When Al(OH)3 (P21/c) is measured, the volume is 7.39 Å³/atom (diffraction). We ran r2SCAN+D4 on rhombohedral Al(OH)3 (No. 161) and found that its volume is 7 Å³/atom.